monoclinic Mg₃Zr₂TiN₆ [No. 12]
functional: HSE
electronic permittivity: 7.63
refractive index: 2.76
birefringence: 0.453
reflectance below the gap: 0.219
electronic polarisability: 21.6 Å³ per formula unit

Ge2SiS4 [P21/c]
functional: HSE
electronic permittivity: 5.98
refractive index: 2.45
birefringence: 0.163
reflectance below the gap: 0.176
electronic polarisability: 24.3 Å³ per formula unit

rhombohedral Y₂CS [No. 166]
functional: r²SCAN
electronic permittivity: 14.8
ionic permittivity: 43.0
refractive index: 3.85
birefringence: 0.564
reflectance below the gap: 0.346
electronic polarisability: 15.0 Å³ per formula unit

tetragonal MgNiO₂ [No. 141]
functional: r2SCAN+U and HSE06
electronic permittivity: 3.98
ionic permittivity: 6.31
refractive index: 1.99
birefringence: 0.081
reflectance below the gap: 0.110
electronic polarisability: 4.37 Å³ per formula unit

CaB₂O₄(I)
functional: HSE
electronic permittivity: 2.64
refractive index: 1.62
birefringence: 0.129
reflectance below the gap: 0.057
electronic polarisability: 6.49 Å³ per formula unit

Ho₃Al₅O₁₂ garnet
functional: HSE
electronic permittivity: 3.30
refractive index: 1.82
birefringence: 0.000
reflectance below the gap: 0.084
electronic polarisability: 22.2 Å³ per formula unit
experiment: refractive index = 1.863 (garnet, single crystal, at 589 nm)

hexagonal La₃BeInS₇ [No. 173]
functional: r²SCAN
electronic permittivity: 6.48
ionic permittivity: 11.8
refractive index: 2.55
birefringence: 0.008
reflectance below the gap: 0.190
electronic polarisability: 43.2 Å³ per formula unit

orthorhombic DySI [No. 59]
functional: r2SCAN and r2SCAN+rVV10
electronic permittivity: 4.60
ionic permittivity: 4.56
refractive index: 2.14
birefringence: 0.223
reflectance below the gap: 0.132
electronic polarisability: 13.2 Å³ per formula unit

defect chalcopyrite MgGa₂Se₄
functional: r2SCAN and r2SCAN+rVV10
electronic permittivity: 5.91
ionic permittivity: 2.80
refractive index: 2.43
birefringence: 0.064
reflectance below the gap: 0.174
electronic polarisability: 26.0 Å³ per formula unit
experiment: size of the birefringence = 0.048 (at 546 nm, polarizing microscope with Berek compensator)

monoclinic SrFeOS [No. 11]
functional: HSE
electronic permittivity: 4.69
refractive index: 2.16
birefringence: 0.027
reflectance below the gap: 0.135
electronic polarisability: 9.43 Å³ per formula unit

Ca3AsN [Pm-3m]
functional: r²SCAN
electronic permittivity: 7.86
ionic permittivity: 23.7
refractive index: 2.80
birefringence: 0.000
reflectance below the gap: 0.225
electronic polarisability: 17.7 Å³ per formula unit

tetragonal MgHgTe₂ [No. 115]
functional: r2SCAN and r2SCAN+rVV10
electronic permittivity: 7.91
ionic permittivity: 5.53
refractive index: 2.81
birefringence: 0.092
reflectance below the gap: 0.226
electronic polarisability: 22.7 Å³ per formula unit